Simulation summary

CuS (Pmmn) by rVV10 -> DOS within ~0.2 eV of E_F 0.991 states/eV per atom, average Fermi velocity 3.208 10⁵ m/s
Sr2I3Cl (C2/m) by r2SCAN+rVV10 -> electron effective mass 1.30 m_0
Zn2PtTa (P4mm) by DFT (PBEsol) -> lowest zone-center optical phonon frequency (negative if imaginary) 105.0 1/cm, phonon-limited in-plane resistivity ρ_ab at 300 K 21.26 micro-ohm cm, e-ph resistivity at 300 K (I ∥ c) 20.25 micro-ohm cm, electron-phonon coupling constant λ 0.400, average distance an electron travels between collisions at 300 K 11.25 nm
CuGdO2 (P63/mmc), T = 600 K by DFT (r2SCAN) -> a-axis lattice thermal conductivity 6.7 W/mK, κ_lat (b axis) 6.7 W/mK, lattice thermal conductivity along the c axis 7.8 W/mK
Ca2GeB2O7 (P-421m), holes by r2SCAN with spin–orbit coupling (remark: The holes are so heavy that they may hop rather than move in bands, which the calculation assumes) -> (PF/τ)_max (300 K) 17 ×10¹⁰ W/(m K² s), (PF/τ)_max (600 K) 18 ×10¹⁰ W/(m K² s), (PF/τ)_max (900 K) 19 ×10¹⁰ W/(m K² s)
Na2SbF5 (P212121) by hybrid DFT (HSE06) -> calculated smallest valence-to-conduction band separation at the same k-point 6.26 eV, calculated band gap with SOC 6.21 eV, calculated lowest direct bandgap including spin-orbit interaction 6.23 eV
Hf2ON2 (I4/mmm), (101) surface, ending in N over Hf by DFT (r2SCAN) -> surface relaxation Δz of the outer N atoms (relative to the slab center, outward positive) -0.02 angstrom
Ti2Pb3O7 (I4/mmm) by r2SCAN with spin–orbit coupling -> equilibrium electron-hole pair density of the undoped crystal at 900 K 2.6e+15 cm⁻³
IrSF (P61) by r2SCAN+rVV10 -> theoretical density 8.48 g/cc, energy above the convex hull of competing phases -5 meV per atom, cohesive energy (E_coh) 4.86 eV/atom
Ga2InN2As (P3m1) by SevenNet-l3i5 (machine-learned potential) -> shear modulus (VRH average) 32.90 GPa, E_Hill 88.08 GPa, C11 132.5 GPa, C12 63.09 GPa, C13 64.02 GPa, C33 179.7 GPa
chalcopyrite GaAgTe2 by GLLB-SC -> calculated smallest valence-to-conduction band gap at the same k-point 0.816 eV; vs measured: band gap = 1.15 eV
Ca3Rh7Zn2 (R-3m) by DFT (r2SCAN) -> Re(ε) at 633 nm -14, ε″(633 nm) 24
Bi6SeO12 (R-3), (21-34) facet by DFT (r2SCAN) -> specific surface energy 0.37 J/m²
PuSrBr6 (R-3) by r2SCAN+rVV10 -> formation enthalpy -1.87 eV/atom
CsCdSb (P4/nmm) by hybrid DFT (HSE06) -> calculated band gap E_g 0.00 eV
Nb6VRh (I4/mmm) by DFT (r2SCAN) -> mean Bader atomic volume of niobium 16.8 Å^3, mean Bader atomic volume of vanadium 13.2 Å^3, mean Bader atomic volume of rhodium 20.9 Å^3
In3PdBa2 (Cm) by DFT (r2SCAN) -> Ba 5p orbital occupancy per atom 5.9, DOS-weighted average of E − E_F over occupied Ba 5p states -14.00 eV, Pd 4d orbital occupancy per atom 9.5, DOS-weighted average of E − E_F over occupied Pd 4d states -2.65 eV, In 5s orbital occupancy per atom 1.4, DOS-weighted average of E − E_F over occupied In 5s states -5.21 eV
Ge4S2SeTe (C2/m), lattice parameters set to Sn4S2SeTe values by DFT (r2SCAN) -> avg. NN distance r_NN 2.586 angstrom, avg. NN distance at the Ge site (6 neighbors) 3.014 angstrom
B6As5Sb (Pm), -3% biaxial strain parallel to (100) by GLLB-SC -> orientationally averaged effective hole mass (harmonic average) 0.238 m_0
AlGa5N4As2 (P3m1) by hybrid DFT (HSE06) -> atomic volume 14.5 A^3/atom
brannerite-type V2ZnO6, +3% biaxial (010) strain at constant perpendicular cell length by DFT (r2SCAN) -> orientationally averaged effective hole mass (harmonic average) 1.543 m_0, elastic strain energy 8.034 meV per atom, mean biaxial stress (tension positive) 3.743 GPa
Ag4SrBa (Immm) by DFT (r2SCAN) -> Ba 5d PDOS at E_F (states/eV/Ba atom) 0.55, Sr 4d PDOS at E_F (states/eV/Sr atom) 0.35, Ag 4d PDOS at E_F (states/eV/Ag atom) 0.022
PdPt (I41/amd) by DFT (r2SCAN) -> atomic volume 15.1 A^3/atom
ferroelectric orthorhombic ZrO2(100)/tetragonal ZnP2(001) junction by r2SCAN+rVV10 with HSE06 band edges -> valence band offset E_v(ZrO2) − E_v(ZnP2) -3.10 eV, conduction band offset E_c(ZrO2) − E_c(ZnP2) 0.280 eV
GaAlF6 (R-3) by DD-r2SCANH with spin-orbit coupling -> DD-r²SCANH direct–fundamental gap difference E_g,dir − E_g 0.00 eV
GeS (P3m1) by r2SCAN+rVV10 -> rate of change of the band gap with pressure -530 meV/GPa, calculated V(dE_g/dV) 10.1 eV, calculated a_V (lowest direct gap) 3.56 eV, B 19.0 GPa; vs measured: GeS (alpha-SnS type, Pnma): bulk modulus = 40.7 GPa
SmCoSi3 (I4mm) by DFT (r2SCAN) -> incompressibility 129 GPa
CaNi2As2O8 (R-3) by r2SCAN+U -> B/G 2.01, speed of longitudinal sound waves 5.41 km s⁻¹, shear-wave speed c_s 2.96 km s⁻¹, mean acoustic wave velocity 3.30 km s⁻¹, θ_D 435 K, glass limit of κ_lat 1.2 W/mK
InNiCoCd (F-43m) by DFT-LDA (remark: not the ground state) -> DOS within ~0.4 eV of E_F 0.717 states/eV per atom, spin polarization ratio near the Fermi energy -6.09 %, maximum spin magnetic moment on a single atom 0.210 μ_B
CuScP2 (Fmm2) by DFT (r2SCAN) -> interband contribution to ε_2 at 3 eV 17, interband contribution to ε_2 at 5 eV 10
Zn2Pd2Hf (C2/c) by DFT (r2SCAN) -> CIELAB lightness 78, a* coordinate in CIELAB color space 2, CIELAB b* (+ yellow, − blue) 4, chroma (C*_ab) 5
Ga3ZnMg3Ge2 (P-62m) by DFT (r2SCAN) -> ħω_p 5.49 eV, Fermi velocity v_F (rms) 8.34 ×10⁵ m/s, electrical resistivity times electron MFP 14.4 ×10⁻¹⁶ Ω m², min. plasma freq. 5.38 eV, ω_p,max 5.71 eV, ρλ along the most favorable axis 13.6 ×10⁻¹⁶ Ω m²